PW91 run on ReW [Pm-3m] finished: formation energy = 0.09 eV per atom
r2SCAN run on GdCmO3 [P3m1] finished: largest atomic moment = 6.84 μB, magnetisation = 0.56 T, lead of parallel spins over the best other order = -13 meV per magnetic atom
r2SCAN run on B20 OsSi finished: volume = 13.5 Å³ per atom; vs measured: volume 13.22 Å³/atom (diffraction)
PBEsol run on zinc-blende GaAs [F-43m] finished: mean linear thermal expansion at 300 K in the full quasi-harmonic approximation by PBEsol = 6.5 10⁻⁶/K, share of the other modes' expansion at 300 K that stiffening modes cancel, by PBEsol = 14 %; vs measured: linear thermal expansion coefficient 6 10⁻⁶/K (298 K)
MACE-MPA-0+D3(BJ) (machine-learned potential) run on Zn4GeSi3Sb8 [P-4] finished: lowest optical phonon at the zone centre (negative if imaginary) = 38.38 cm⁻¹
PBEsol run on Mo2WRu [Fm-3m] (remark: without LO-TO splitting) finished: highest zone-center phonon = 175 cm⁻¹
r²SCAN+rVV10 run on Al2NiMn [P4/mmm], neutral Mn-on-Ni antisite defect, 32 atoms per supercell finished: density of states within about 0.4 eV of the Fermi level = 0.521 states/eV per atom, spin polarisation near the Fermi level = -11.41 %, net spin moment of the cell = 24.1 μB, largest spin moment on one atom = 2.870 μB
PBEsol run on Al3Sc3Ge2Si [P-62m] finished: magnetic moment = 0.00 μB per atom
PET-MAD-S 1.6 (machine-learned potential) run on Na6SbBi [P-6m2] finished: bulk modulus = 20 GPa
PBE run on rock-salt NaF [Fm-3m] finished: volume = 12.9 Å³ per atom; vs measured: volume 12.44 Å³/atom (303 K, diffraction)
r²SCAN+rVV10 run on K3CsS4 [P-3m1] finished: density = 2.45 g/cm³, energy above competing phases = 11 meV/atom, cohesive energy = 3.10 eV/atom
r²SCAN with spin-orbit coupling run on CaTlI3 [Cmcm] finished: spin splitting at the valence edge in r2SCAN = 0.000 meV, Rashba coefficient of the valence edge in r2SCAN = 0.00 eV Å, spin splitting at the conduction edge in r2SCAN = 0.000 meV, Rashba coefficient of the conduction edge in r2SCAN = 0.00 eV Å, valley splitting of the valence edge in r2SCAN = 0.000 meV
r²SCAN+rVV10 run on SnK2Br6 [P21/c] finished: density = 3.89 g/cm³, energy above competing phases = 37 meV/atom, cohesive energy = 2.90 eV/atom; vs measured: SnK2Br6 (phase not stated): density 3.783 g/cm³
HSE06 run on LaSrO2Br [Cmcm] finished: calculated least direct gap = 4.49 eV, density = 4.85 g/cm³, energy above competing phases = 18 meV/atom
PBE run on ScCuS2 [P3m1] finished: magnetic moment = 0.00 μB per atom
PBE run on TaCuSr2O6 [Fm-3m] finished: volume = 12.6 Å³ per atom
r2SCAN run on TlAs [R-3m] finished: states at Fermi level = 0.439 per eV per atom
r2SCAN run on wurtzite CdSe [P63mc] finished: calculated smallest direct gap = 1.083 eV; vs measured: band gap 1.74 eV (300 K)
r²SCAN+rVV10 run on TlSbP2Se6 [P21] finished: density = 5.29 g/cm³, energy above competing phases = -18 meV/atom, cohesive energy = 3.11 eV/atom
PET-OMat-S (machine-learned potential) run on SrCuP [P63/mmc] finished: volume = 21.0 Å³ per atom
PBE run on Ag4SrSb2 [R-3m] finished: density = 7.56 g/cm³, energy above competing phases = 12 meV/atom, cohesive energy = 2.76 eV/atom, states at Fermi level = 0.142 per eV per atom
LDA run on O1-NiO2 [P-3m1] finished: calculated band gap = 0.69 eV
vdW-DF3-opt2 run on GaCl [Fm-3m] finished: density = 3.22 g/cm³
anisotropic Eliashberg theory in PBEsol run on Zn2Sr [P6/mmm] finished: superconducting temperature by anisotropic Eliashberg theory = 1.0 K